Calculated properties

Compound  Symmetry  Case  Theory  Volume [Å³/atom]  observed
Mn3 Nb2 Ta1  P4/mmm  -  PBEsol  13.9  -
B2 Ir1 Pt2  C2/m  -  r²SCAN  12.2  -
C15 Pr12 Re5  P-62m  -  r²SCAN  18.0  -
Nb2 Pd1 Rh1  P4/mmm  -  r²SCAN  15.9  -
Cd4 Pb3 S6 Se1  R3m  -  PET-MAD-S 1.6 (machine-learned potential)  29.5  -
Ba4YMg5  P4/mmm  -  r²SCAN  38.4  -
Ca2 Cl3 I3 In2  Cm  -  vdW-DF-cx  33.1  -
Bi0.5La1.5Sn2O7  Fd-3m  configurationally random alloy  r²SCAN  14.0  -
Al4 Ga4 Mg3  Immm  -  r²SCAN  18.6  -
Sb2 Sn1 Te4  Cmcm  -  r²SCAN+rVV10  32.9  Sb2 Sn1 Te4 (R-3m): volume 31.94 Å³/atom (diffraction)
Fe1 Mg6 O8  Fm-3m  -  r²SCAN+U  9.7  -
NaCuCl3  P-1  -  r²SCAN+rVV10  22.4  -